Computed values

r2SCAN meta-GGA predicts that the (1 0 1) surface plane of CoIr₃ intermetallic (I4/mmm) (terminated by Co over Ir) has an electron work function of 4.49 eV.
r2SCAN + SOC gives the francium sodium antimonide Fr₂NaSb (P6₃/mmc) a r2SCAN band gap with spin-orbit coupling of 0.45 eV.
r2SCAN+U predicts that MnMg₂AsO₆ (P1) (temperature: 600 K) has a lattice thermal conductivity along the a axis of 6.5 W/(m·K), a b-direction phonon thermal conductivity k_ph of 5.9 W/(m·K) and a lattice part of the thermal conductivity along c of 6.6 W/(m·K).
r2SCAN+rVV10 predicts that PbInS2Cl (P21/m) has a hole effective mass along b of 0.22 m₀, a hole effective mass along the c axis of 3.4 m₀ and a m_h* normal to the bc plane of 8.2 m₀.
r2SCAN meta-GGA predicts that ScMnCo intermetallic (Imma) has a d ln M/d ln V of 0.85 and a bulk modulus of 103 GPa.
DFT (PBEsol) gives the (10-10) surface plane of Ti₆CuGa₂ intermetallic (P-62m) (slab thickness = 18.8 Å) an electronic density of states near the Fermi level (within about 0.2 eV) of 1.272 states/eV per atom.
Experimentally, YInO3 (P63cm) has a band gap of 3.8 eV (powder, diffuse reflectance edge). DD-r2SCANH with spin-orbit coupling predicts that h-yttrium indate has a theoretical bandgap energy of 4.55 eV.
r2SCAN+rVV10 gives V₂AlC (0001) on RuSb₂ (010) (remark: this method failed a lab check: work of separation) an ideal work of separation (W_sep) of 2.91 J/m2.